DFT results

Formula & Space group & Case & Method & Remark & Result & measured \\
\hline
YCu6Si2 & P4/mmm & - & DFT-r2SCAN & - & avg. Bader charge (Y) 1.72 e; avg. Bader charge (Cu) -0.15 e; avg. Bader charge (Si) -0.42 e & - \\
Gd$_{3}$Sc$_{5}$O$_{12}$ & Ia$\bar{3}$d & - & DFT-r2SCAN & - & electron density-of-states effective mass 1.1 m₀; CB effective density of states at room temperature 2.8e+19 per cm³; energy difference from the first conduction band to the next with the same spin 0.30 eV; hole effective mass m$_{h}$* 15 m₀; hole DOS effective mass 13 m₀; VB effective density of states at room temperature 1.2e+21 per cm³ & - \\
β-silicon nitride & P6$_{3}$/m & Br$_{\mathrm{N}}$ defect, on the 2c lattice site with fractional coordinates 1/3, 2/3, 0.25 & r2SCAN with HSE06 band edges & further charges may be stable & no. of unpaired e⁻ (charge +2) 0.00; no. of unpaired e⁻ (charge +1) 1; no. of unpaired e⁻ (charge 0) 0.00 & - \\
Ba$_{3}$Lu$_{2}$O$_{5}$S & P4/mmm & - & DFT-r2SCAN & - & principal component of the electric field gradient at the lutetium site 36.1 ×10²¹ V/m²; quadrupole asymmetry parameter for lutetium 0.00; absolute value of eQV_zz/h at the lutetium nucleus 3045 MHz; highest pure quadrupole resonance frequency of lutetium 653 MHz; principal component of the electric field gradient at the sulfur site 2.87 ×10²¹ V/m²; quadrupole asymmetry parameter for sulfur 0.00 & - \\
HfGeTe & P4/nmm & - & DFT-r2SCAN & - & color coordinate L* 67; CIELAB red-green coordinate a* 0.00; CIE b* -8; CIELAB chroma 8 & - \\
sodium chloride (110) (rock salt structure)/bismuth(0001) interface & - & - & r2SCAN+rVV10 & this method failed a lab check: a work of adhesion's change between two substrates & interfacial work of separation 0.26 J/m^2; adhesion energy W$_{ad}$ (capped at twice the metal's surface energy) 0.26 J/m^2; equilibrium contact angle 99 ° & - \\
double perovskite strontium yttrium niobate & - & - & r2SCANh & - & calculated E$_{g}$^dir 4.75 eV & band gap 3.9 eV (powder, diffuse reflectance) \\
Ac6CmO12 & R-3 & - & DFT-r2SCAN & - & conduction-band effective mass parallel to the ab plane 3.5 m₀; electron effective mass along the c axis 4.8 m₀ & - \\
CdBe$_{3}$Se$_{4}$ & Pna2$_{1}$ & As$_{\mathrm{Se}}$ defect & the study of a defect (r2SCAN+rVV10, against HSE06's band edges, with one trapped carrier's self-interaction removed) & - & defect formation energy for a midgap Fermi level, minimized over the allowed atomic chemical potentials 0.26 eV & - \\
L21 HfCo$_{2}$Ga & - & neutral V$_{\mathrm{Hf}}$ defect, 32-atom simulation cell, with respect to the elemental phases & DFT-r2SCAN & - & energy of formation 4.7 eV & - \\
Sr$_{2}$PtBiN & P4/mmm & - & r2SCAN+rVV10 & - & N(E$_{F}$) 0.26 per eV per atom & - \\
BaTi$_{6}$O$_{11}$ & Cmc2$_{1}$ & - & r2SCAN+U & - & hole effective mass along the b axis 3.3 m₀ & - \\
Ra2MgCl6 & P21/c & - & r2SCAN+rVV10 & - & specific heat at constant volume at 298 K 0.309 J g⁻¹ K⁻¹ & - \\
ordered Ta$_{0.5}$Nb$_{0.5}$W & F$\bar{4}$3m & - & DFT-r2SCAN & - & formation enthalpy -0.1 eV per atom & - \\
Cs$_{2}$PuI$_{2}$Cl$_{4}$ & C2/m & - & r2SCAN+rVV10 & - & electron effective mass along a direction 17° from the reciprocal axis c* 6.1 m₀; electron m* (∥ b) 17 m₀ & - \\
SrLa2PtO5 & P4/mbm & - & DFT-HSE06 & - & calculated E$_{g}$^dir 4.16 eV; calculated SOC-corrected band gap 3.66 eV; calculated minimum direct band gap with spin-orbit coupling 3.87 eV & - \\